rock-salt OZn (Fm-3m) by PBEsol -> bulk modulus 189 GPa [experiment: bulk modulus = 194 GPa (powder, 300 K, high-pressure X-ray diffraction)]
AlBaPt2 (Pmmn) by r2SCAN -> bulk modulus 68 GPa
AlSiCN (P3m1) by r2SCAN -> bulk modulus 217 GPa
ScSi2 (I4_1/amd) by r2SCAN -> bulk modulus 93 GPa
Ba3FeNb2O9 (C2/m) by r²SCAN+U -> bulk modulus 144 GPa
Ba3Sb2 (Pnma) by r²SCAN+rVV10 -> bulk modulus 28 GPa
Mg6SSe4Te (C2/m) by PBEsol -> bulk modulus 63 GPa
Pt4CuZn3 (I4/mmm) by r2SCAN -> bulk modulus 201 GPa
Ir4Rh (I4/m) by r2SCAN -> bulk modulus 361 GPa
OSb2Sc4 (I4/mmm) by r2SCAN -> bulk modulus 90 GPa
B2 ClCs by rev-vdW-DF2 -> bulk modulus 19 GPa [experiment: bulk modulus = 18.1 GPa (single crystal, 298 K, from single-crystal elastic constants)]
La2NiPt (P2_1/m) by r2SCAN -> bulk modulus 73 GPa
I4MnRb2 (I4/mmm) by PBEsol (remark: not the ground state) -> bulk modulus 15 GPa
AuCu4In (Cmmm) by r2SCAN -> bulk modulus 140 GPa
Ca4IrMg (F-43m) by r2SCAN -> bulk modulus 34 GPa
Cr2Ga (I4/mmm) by r2SCAN -> bulk modulus 209 GPa
GaInTe (P3m1) by r2SCAN -> bulk modulus 30 GPa
Ir2RhTa3 (P4/mmm) by r2SCAN -> bulk modulus 282 GPa
HfZr2Se4 (C2/m) by r2SCAN -> bulk modulus 80 GPa
AlRu3Ti2 (P-3m1) by PBEsol -> bulk modulus 232 GPa
Co3F4O2 (P2_1/c) by r²SCAN+U -> bulk modulus 140 GPa
BiLaSe3 (P2_1/m) by r²SCAN+rVV10 -> bulk modulus 56 GPa
Pt2CuAl (Pmmm) by HSE06 -> bulk modulus 207 GPa
Sr4RhCuZn2 (P-6m2) by r²SCAN+rVV10 -> bulk modulus 26 GPa
FOY (Pnma) by r2SCAN -> bulk modulus 151 GPa
O28S8SiSr2 (P2_1/c) by r2SCAN -> bulk modulus 24 GPa
Be2MgN2 (P-3m1) by r2SCAN -> bulk modulus 198 GPa
BaRh4As12 (Im-3) by r2SCAN -> bulk modulus 118 GPa
AuSr4Zn3 (Pmm2) by r2SCAN -> bulk modulus 29 GPa
BaPtSn2Zn (P4/nmm) by r2SCAN -> bulk modulus 68 GPa
AgZnGaSe3 (I-42d) by r²SCAN+rVV10 -> bulk modulus 64 GPa
Mg4Pd5Sn6 (R3m) by r2SCAN -> bulk modulus 87 GPa